{"formula": "auricupride (AuCu3)", "xc": "PET-OMAD-S (machine-learned potential)", "frequency of the lowest Γ-point optical mode (negative values denote imaginary frequencies) [cm-1]": 116.3, "directionally averaged linear coefficient of thermal expansion (CTE) at 300 K [ppm/°C]": 17.43, "Grüneisen constant γ at 300 K": 2.548, "C_P(T = 300 K) [J/(mol K)]": 99.24, "S at 298.15 K [J/(mol K)]": 145.36, "experiment": "linear thermal expansion coefficient 15.9 10⁻⁶/K (Cu3Au I, ordered, 293 K), heat capacity 24.5 J/(mol K) for Cu0.75Au0.25 (298.15 K, isothermal calorimetry), standard entropy 37.15 J/(mol K) for Cu0.75Au0.25 (S(298.15 K) - S(0) from isothermal calorimetry)"}